DFT results

crystal & symmetry & case & theory & Sommerfeld coefficient [mJ/(mol K²)] & experiment \\
\hline
Ni$_2$Al$_3$ & P$\bar{3}$m1 & lattice fixed to that of Rh$_2$Al$_3$ & PBEsol+DMFT & 4.030 & - \\
NbIrCo$_6$ & P4/mmm & - & PBEsol+DMFT & 60.640 & - \\
Co5Cu2 & Immm & - & PBEsol+DMFT & 126.00 & - \\
Nb$_2$FeCoNi$_2$GaAl & Pmm2 & - & PBEsol+DMFT & 40.528 & - \\
TaVGa & Imma & - & PBEsol+DMFT & 6.552 & - \\
Cr$_2$C & I4/mcm & - & PBEsol+DMFT & 7.815 & - \\
CaMgS2 & - & (001) film, about 8 Å thick (on the ordered crystal's own axes), with Cu for the outermost Mg & PBEsol+DMFT & 4.372 & - \\
RuO$_2$ & C2/m & - & PBEsol+DMFT & 7.167 & RuO2 (P42/mnm): Sommerfeld coefficient 5.13 mJ/(mol K²) (from 1.1 to 10 K, from the heat capacity, on a single crystal) \\
TiTe$_3$ & P2$_1$/m & - & PBEsol+DMFT & 3.972 & - \\
CoPt$_4$Ni(1 1 0) slab & P4/mmm & slab thickness = 3.8 Å & PBEsol+DMFT & 96.78 & - \\
Co$_6$Ga$_5$Ge(0 1 0) slab & Cmmm & slab thickness = 12.1 Å & PBEsol+DMFT & 23.88 & - \\
B19 VPt & Pmma & pressurized to 10 GPa & PBEsol+DMFT & 5.954 & - \\
L12 Ni3Ge & Pm-3m & - & PBEsol+DMFT & 7.824 & - \\
Hf$_2$SnV$_2$S$_{10}$ & P$\bar{3}$m1 & - & PBEsol+DMFT & 75.98 & - \\
TiFe$_2$Al & P4/mmm & - & PBEsol+DMFT & 16.444 & - \\
Y3Ni3Cd2N2 & R-3m & on the lattice of Y3Ni3Zn2N2 & PBEsol+DMFT & 13.03 & - \\